Computed values

Ti3Ru3Ge2Si [P-62m, no. 189] | r²SCAN | energy of formation: -0.8 eV per atom
AgHgVO4 [C2] | r²SCAN | volume: 14 Å³ per atom [lab value: volume = 14.04 Å³/atom (293 K, diffraction)]
HfGeF8 [P42/m, no. 84] | r²SCAN+rVV10 | density: 4.26 g/cm³ | energy above competing phases: 30 meV/atom | cohesive energy: 5.10 eV/atom
RuOs3Al8 [Immm, no. 71] | PBEsol | volume: 14 Å³ per atom
BaFe(SO4)2 [R-3, no. 148] | r²SCAN+U | density: 4.13 g/cm³ | energy above competing phases: 16 meV/atom
SiGe [Imm2] | r²SCAN+rVV10 | volume: 22 Å³ per atom
LiSr2ReO6 [I4/m] | PBEsol | energy of formation: -2.4 eV per atom
KCeF4 [I41/amd, no. 141] | r²SCAN+U | density: 4.23 g/cm³ | energy above competing phases: 28 meV/atom